Simulation summary

| compound | space group | case | method | remark | result | observed |
|---|---|---|---|---|---|---|
| MgZnGaSbN4 | Pc | N vacancy | a hydrogen-like model (on r2SCAN's band mass) | a hydrogen-like estimate | donor ionisation energy E<sub>C</sub> − E<sub>D</sub> calculated with DD-RSH-CAM 0.02 eV; DD-RSH-CAM energy separation between the deepest anion vacancy level and the nearer band edge 0.02 eV | - |
| HgSbP | P3m1, #156 | - | r2SCAN+rVV10 | - | phonon cut-off frequency ν<sub>max</sub> 285 cm-1; mean phonon frequency 122 cm-1; θ<sub>D</sub> (from mean phonon frequency) 235 K; maximum phonon gap 71 cm-1; ZPVE 22.8 meV/atom; specific heat c<sub>v</sub> at 298 K 0.203 J g⁻¹ K⁻¹ | - |
| AgGaP<sub>2</sub>S<sub>6</sub> | C2, #5 | - | r2SCAN with spin–orbit coupling | - | carrier concentration n = p in the undoped material at 900 K 3.9e+16 per cm³ | - |
| CuAl2-type Ta2Ni | I4/mcm | (101) surface, no spin | r2SCAN | - | E<sub>surf</sub> 3.00 J m⁻² | - |
| monoclinic CuO₆Ra₂Te | C2/m | - | r2SCAN+U | - | volume 14.9 Å^3/atom | - |
| Ti<sub>3</sub>Co<sub>2</sub>Ni | P4/mmm, #123 | - | r2SCAN | - | absorptive part ε<sub>2</sub> of the interband dielectric function averaged from 800 to 2500 nm 27 | - |
| NdCrS3 | Pnma | - | r2SCAN | - | energy separation to the next valence band of the same spin 0.00 eV | - |
| Ag<sub>2</sub>BeSnSe<sub>4</sub> | I-42m, #121 | - | HSE06 | - | computed smallest valence-to-conduction band separation at the same k-point 0.71 eV; computed band gap including spin-orbit coupling 0.62 eV | - |
| Ta<sub>5</sub>W | P4/mmm, #123 | - | optB86b-vdW | - | mean density of states in a window of roughly ±0.2 eV centred on E<sub>F</sub> 1.156 states/eV per atom | - |
| ordered ZnS<sub>0.8</sub>Te<sub>0.2</sub> | I-4, #82 | - | OFR2 | - | hole conductivity effective mass (directional harmonic mean) 0.380 mₑ | - |
| SbB<sub>3</sub>O<sub>6</sub> | C2, #5 | at 300 K | r2SCAN | - | volumetric specific heat at constant volume 2.11 MJ/(m³ K) | - |
| silicon dioxide | I-42d, #122 | - | r2SCAN | - | electric field gradient (EFG) V<sub>zz</sub> at silicon nuclei -0.058 ×10²¹ V/m²; (V<sub>xx</sub> − V<sub>yy</sub>)/V<sub>zz</sub> at the Si site 0.00; electric field gradient (EFG) V<sub>zz</sub> at oxygen nuclei 9.10 ×10²¹ V/m²; (V<sub>xx</sub> − V<sub>yy</sub>)/V<sub>zz</sub> at the O site 0.17; absolute value of the nuclear quadrupole coupling constant of oxygen 5.63 MHz; highest O NQR frequency 1.68 MHz | SiO2 (P41212): field gradient asymmetry = 0.125 (for O), quadrupole coupling = 5.3 MHz (for O, for ¹⁷O) |